According to r2SCAN, cubic VMoCr₂ (F-43m, cubic) has an optical dielectric constant (real part, 633 nm) of 17 and an imaginary permittivity ε″ at 633 nm of 37. According to r²SCAN shifted to the HSE06 gap+SOC, monoclinic Bi₃SbTe₆ (P2₁/m, monoclinic) has a refractive index in the long-wavelength limit of 5.14, a high-frequency dielectric constant of 26.4, a RI at 589 nm of 4.56, a long-wavelength birefringence of 0.976, a Δn(589 nm) of 0.422 and an optical absorption edge at 1 μm⁻¹ (direct transitions only) of 0.60 eV. At the B1WC level, hexagonal LaSF (P-6m2, hexagonal) shows a theoretical band gap E_g of 2.57 eV. When LaSF (P4/nmm) is measured, the band gap is 2.71 eV (powder, diffuse reflectance). At the PBE0 level, a vacancy of O next to interstitial H in wurtzite ZnO (P63mc) (remark: the atom fills the vacancy) shows a (+1/+3) level relative to the valence band maximum of 1.24 eV. At the HSE06 level, monoclinic Ca₂YGa₃HfSi₂O₁₄ (C2, monoclinic) shows a formation enthalpy of -2.88 eV per atom. According to r2SCAN, orthorhombic Ca₄GaSb (Pnma, orthorhombic) has an energy above hull (E_hull) of 0.0 meV atom⁻¹, a cohesive energy per atom of 3.03 eV per atom, a D_calc of 3.19 g cm⁻³ and a heat of formation with spin-orbit effects included of -0.746 eV per atom. According to WC, hexagonal Hf₄C₂AsSe (P-6m2, hexagonal) (-1.5% biaxial strain in the (0001) plane) has an average DOS within approximately ±0.2 eV of the Fermi level of 0.299 states/eV per atom. According to r2SCAN, hexagonal Ba₅Re₃O₁₅(NO₃) (P6₃cm, hexagonal) has an energy above hull (E_hull) of 0.0 meV atom⁻¹, a cohesive energy per atom of 5.60 eV per atom, a D_calc of 6.06 g cm⁻³ and a heat of formation with spin-orbit effects included of -2.307 eV per atom. At the r²SCAN+rVV10 level, monoclinic ordered Ca₃BiAs₀.₅P₀.₅ (P2₁/c, monoclinic) shows an unsigned quadrupole coupling constant (QCC) of As of 25.5 MHz, a highest-frequency As NQR line of 14.5 MHz, an EFG tensor eigenvalue V_zz for P of -1.35 ×10²¹ V/m² and an asymmetry parameter of the electric field gradient at P of 0.91. According to mBEEF, substitutional cobalt on the molybdenum site (CoMo) in scheelite-type SrMoO₄ (25% Co) has a total magnetization of the cell of 1 Bohr magnetons and a maximum atom-resolved spin moment of 0.419 Bohr magnetons. At the r²SCAN+rVV10 level, I-42d SiO2(001) on Fm-3m CsH(100) shows a shortest distance across the interface of 1.47 Å. At the r²SCAN with hybrid band edges level, a GaN channel with an a-Al₀.₈Y₀.₂O₁.₅ dielectric (remark: a learned potential made the glass; this method failed a lab check: barrier for electrons) shows an electron injection barrier of 2.20 eV. According to PET-OMAD-S (machine-learned potential), Y2GaSb4 (P-4m2) has a lowest zone-centre optic mode frequency (negative when imaginary) of 66.00 cm-1. At the r²SCAN+U shifted to the HSE06 gap level, SrCa7Mn6Ti2O24 (Amm2) shows a refractive index in the long-wavelength limit of 2.47, a high-frequency dielectric constant of 6.12, a RI at 589 nm of 2.72, a long-wavelength birefringence of 0.046, a Δn(589 nm) of 0.085 and an optical absorption edge at 1 μm⁻¹ (direct transitions only) of 2.52 eV. According to HSE06, trigonal CsMnMoCl₆ (P312, trigonal) has a largest magnitude of the magnetisation integrated over one Mn-centred atomic sphere of 4.51 Bohr magnetons and a largest magnitude of the magnetisation integrated over one Mo-centred atomic sphere of 2.13 Bohr magnetons. According to r2SCAN, orthorhombic Lu₂AlSi₂ (Immm, orthorhombic) has a formation enthalpy of -0.73 eV per atom. According to rVV10, substitutional antimony on the tellurium site (Sb_Te) (site 1 of 4) in hexagonal VTe₂ (P-6m2, hexagonal) (12.5% Sb) has a length of lattice vector a of 3.658 Å, a c of 27.06 Å, a ⟨d⟩ from the doped site to its 3 NNs of 2.835 Å and a volume change per atom of -1.038 %. At the HSE06 level, an interstitial fluorine atom adjacent to substitutional strontium on the zirconium site (Fᵢ–Sr_Zr) in m-ZrO₂ (remark: Sr_Zr–F_i can rearrange into a lower defect) shows a metastable (-3/-2) level relative to the valence band maximum of 1.79 eV and a metastable (-3/-2) level's depth below the conduction band minimum of 3.41 eV. At the r2SCAN level, the (100) surface of LuNi4Cd (F-43m) (ending in half a plane of Lu over 2 Ni) shows an E_vac − E_F of 3.41 eV. At the r²SCAN+rVV10 level, RbAgCu2I4 (I222) shows a b-axis hole mass m_h,b of 0.95 m_0, a c-axis hole mass m_h,c of 1.7 m_0 and an a-axis hole effective mass of 2.5 m_0. At the r²SCAN+SOC level, negative charge carriers (e⁻) in tetragonal ordered Mg₀.₅Cd₀.₅Te (I-42d, tetragonal) shows a maximum S²σ/τ at 900 K for abs(S) ≥ 100 μV/K of 7.7 ×10¹⁰ W/(m K² s). According to r²SCAN+rVV10 with HSE06 band edges, the BaS(100)/CdTe(110) interface, lattice match 2 has a VBM of BaS relative to CdTe of -0.816 eV and a CBM of BaS relative to CdTe of 0.958 eV. According to r²SCAN+rVV10, glassy Al₀.₅₇Bi₀.₄₃O₁.₅ (remark: a learned potential made the glass) has a harmonic heat capacity at 100 K of 0.154 J g⁻¹ K⁻¹, a harmonic heat capacity at 150 K of 0.222 J g⁻¹ K⁻¹, a harmonic heat capacity at 200 K of 0.277 J g⁻¹ K⁻¹, a harmonic heat capacity at 250 K of 0.320 J g⁻¹ K⁻¹, a harmonic heat capacity at 300 K of 0.353 J g⁻¹ K⁻¹ and a harmonic heat capacity at 400 K of 0.397 J g⁻¹ K⁻¹. At the r²SCAN shifted to the HSE06 gap level, trigonal BaSrPuO₆ (P312, trigonal) shows a theoretical absorption onset relative to the band gap of 0.05 eV, an optical absorption edge at 10 μm⁻¹ (direct transitions only) of 3.70 eV, a coefficient of direct absorption for 589 nm light of 0.00 per μm and an ideal solar conversion efficiency of a 0.5 micron thick PV cell without phonon-assisted absorption of 10.3 %. According to HSE06, substitutional silicon on the indium site (SiIn) in zinc-blende InP (remark: shallow levels aren't counted) has a sole stable charge state q of 1 e. At the r²SCAN+rVV10 level, TlCuTe2 (I-42d) shows an incompressibility of 47 GPa. According to r²SCAN+U with independent particles and r²SCAN+U's gap, Bi2Fe4O9 (Pbam) (gap: own, wavelength: 700, thickness: 200) has a variation of the optical absorption onset with polarisation of 0.04 eV, an absorption coefficient at 700 nm of 0.00 per μm, a maximum theoretical power conversion efficiency (PCE) of a solar absorber layer 200 nm thick of 6.6 % and a high-frequency dielectric constant ε_∞ in the independent-particle approximation of 5.33. According to r²SCAN+rVV10, Sr6TeSe2S3 (C2/m) (at 300 K) has a third- to second-order force ratio F_3/F_2 in percent at classical thermal displacements of 18, a four-phonon percentage of the total scattering rate of heat-carrying phonons of 7 and a percentage of lattice thermal conductivity from wave-like tunnelling of 3. According to r2SCAN, tetragonal YMnRuSi₂ (I-4m2, tetragonal) has an incompressibility of 144 GPa. At the r2SCAN level, hexagonal LaCo₃GeC (P6/mmm, hexagonal) shows an incompressibility of 155 GPa. According to r²SCAN with HSE06 band edges, Si(100) with a Nb₃Ge overlayer has a Schottky barrier to the conduction band of 0.26 eV and a Schottky barrier to the valence band of 0.86 eV. According to r2SCAN, tetragonal Y₂ZrGa₉ (P4/mmm, tetragonal) has a CIELAB lightness L* of 85, an a* of -1, a b* (CIELAB color) of 0.00 and a chroma (C*_ab) of 1.